{"compound": "monoclinic SrSnO₃", "space_group": "C2/c, no. 15", "method": "DFT-HSE06", "calculated band gap [eV]": 4.01, "measured": "SrSnO3 (Pnma): band gap = 4.1 eV"}